According to r²SCAN + SOC, silver telluride in No. 19 (remark: The undoped crystal's own electrons and holes change the coefficient by 10 μV/K or more up to 10²⁰ per cm³ at 300 K, up to 10²⁰ at 600 K and up to 10²⁰ at 900 K, and the second set's often at heavier doping and lower temperature too. Those values, of which some even have their sign reversed, hang on the overlap, and on giving electrons and holes the same relaxation time. r2SCAN can close a real gap. HSE06 gives these bands no gap) has a undoped carriers of each sign (300 K) of 2e+19 per cm³, a undoped carriers of each sign (600 K) of 2.7e+19 per cm³ and a undoped carriers of each sign (900 K) of 3.8e+19 per cm³.
At the DFT-r2SCAN level, the Mössbauer signal from 119Sn nuclei in Rh8SnGe2 in No. 71 shows an isomer shift against CaSnO3 or SnO2 (Sn) of 1.26 mm/s, a quadrupole splitting (Sn) of -0.27 mm/s, a field gradient Vzz (Sn) of 2.95 ×10²¹ V/m² and a field gradient's asymmetry (Sn) of 0.81.
According to r²SCAN with HSE06's shift, amorphous Ga8Ge11Se81 (remark: a learned potential made the glass; this method failed a lab check: Tauc gap, between like materials) has a computed Tauc gap of 1.490 eV.
According to PET-OMat-S+D3(BJ) (machine-learned potential), ordered In0.75Ga0.25Se0.75S0.25 in No. 160 (pressure: 1 GPa) has a volume of 26.5 Å³ per atom.
According to r²SCAN+rVV10 with HSE06 band edges, single-layer MoS2 contacted by Cr(110) (remark: the sheet didn't stay whole; this method failed a lab check: a barrier's change between two contacts, against spectra) has an electron barrier of 0.858 eV and a hole barrier of 1.22 eV.
At the r²SCAN+U+rVV10 level, PbMoBr6 in No. 12 shows an electrons per atom (filled shells, Pb 6s) of 1.8, a band centre from the valence band top (filled shells, Pb 6s) of -6.93 eV, an electrons per atom (filled shells, Pb 6p) of 1.5, an electrons per atom (filled shells, Mo 4d) of 4.6, a band centre from the valence band top (filled shells, Mo 4d) of -2.76 eV and an electrons per atom (filled shells, Br 4p) of 5.3.
At the DFT-HSE06 level, V_Te–Na_Cd in sphalerite-type cadmium telluride shows a metastable transition level above valence band (0/-1) of 0.84 eV and a metastable transition level below conduction band (0/-1) of 0.67 eV.
According to DFT-HSE06, iron monoaluminide in No. 74 (remark: doubtful: it relaxed to a cell whose proportions differ from the given one's by over 8%) has a computed band gap of 0.00 eV. As measured, FeAl (Pm-3m) has a band gap of 0 eV (metallic, no gap).